Q: What does r²SCAN give for SrRhGa6 (space group P4/mmm)?
A: The volume is 19 Å³/atom.

Task: estimate the PET-MAD-S 1.6 (machine-learned potential) result for orthorhombic TaTeSe₃ (space group Ama2, No. 40).
Answer: volume 25 Å³/atom

Task: estimate the GGA-PBEsol result for V (space group P6/mmm).
Answer: volume 13 Å³/atom
Measurements on V (Im-3m) find a volume of 13.86 Å³/atom (diffraction).

Task: estimate the r2SCAN+U result for monoclinic CrP₂O₇ (space group P2₁/c, No. 14).
Answer: volume 12 Å³/atom

Q: What does r2SCAN+U give for triclinic NaCoTaO₄ (space group P1, No. 1)?
A: The volume is 11 Å³/atom.

Task: estimate the r²SCAN result for cubic Rb₂LaOsO₆ (space group Fm3̄m, No. 225).
Answer: volume 16 Å³/atom

Q: What does B3LYP give for β-GeS₂ (remark: it relaxed far from the starting structure)?
A: The volume is 52 Å³/atom.
As measured, GeS2 (P21/c) has a volume of 25.78 Å³/atom (diffraction).

Q: What does r²SCAN give for hexagonal Tc₂N (space group P6₃/mmc, No. 194)?
A: The volume is 11 Å³/atom.

Q: What does r²SCAN give for trigonal NaLi₂Ca₃Mg₃SbAs₂Te₃ (space group P3m1, No. 156)?
A: The volume is 27 Å³/atom.

Q: What does r²SCAN give for Fe3Pd6Pt (space group P21/m)?
A: The volume is 14 Å³/atom.

Q: What does r2SCAN+rVV10 give for hexagonal Ba₂AgAuP₂ (space group P6̄m2, No. 187)?
A: The volume is 26 Å³/atom.

Q: What does r2SCAN+D3(BJ) give for rhombohedral ScTiP₂ (space group R3̄m, No. 166)?
A: The volume is 17 Å³/atom.

Task: estimate the GGA-PBEsol result for NbW2Mo8 (space group C2/m) (-2.4% biaxial strain in the (010) plane).
Answer: volume 15 Å³/atom

Q: What does r²SCAN give for tetragonal Y₈HfN₁₁ (space group P4mm, No. 99)?
A: The volume is 15 Å³/atom.

Q: What does EAM (force field) give for monoclinic NiCuAg₃ (space group Cm, No. 8) (at a pressure of 16 GPa)?
A: The volume is 14 Å³/atom.

Task: estimate the r2SCAN+rVV10 result for HgGe4I8 (space group C2/m).
Answer: volume 42 Å³/atom